Al4NiGeO9 [Cc, monoclinic] / r²SCAN+U / calculated band gap E_g 4.08 eV
Ti2Tl2O7 [Fd-3m, cubic] / HSE06 / calculated band gap E_g 0.68 eV
Cu9Cd2Ge [P4/mmm] / HISS / calculated band gap E_g 0.00 eV
DyOI [P4/nmm, tetragonal] / HSE06 (remark: 4f levels left out) / calculated band gap E_g 4.45 eV
SnAgF6 [P-1, triclinic] / HSE06 / calculated band gap E_g 2.89 eV
TaKN2 [I-42d, tetragonal] / LAK / calculated band gap E_g 3.17 eV; vs experiment: TaKN2 (Pbca): band gap 2.5 eV (powder, diffuse reflectance)
FrNa2AsTe4 [I-42m] / M06-SX / calculated band gap E_g 1.38 eV
C2H4As4 [Cc, monoclinic] / HSE06+D3(BJ) / calculated band gap E_g 2.12 eV
TiKO6I [P312, trigonal] / LDA / calculated band gap E_g 1.89 eV
AlGa2In2As5 [R3m, rhombohedral] / HSE12 / calculated band gap E_g 0.99 eV
IrCo5Te12 [C2/m, monoclinic] / HSE06 / calculated band gap E_g 0.00 eV
InSb2GaAlAs5 [Cm, monoclinic] / LDA / calculated band gap E_g 0.00 eV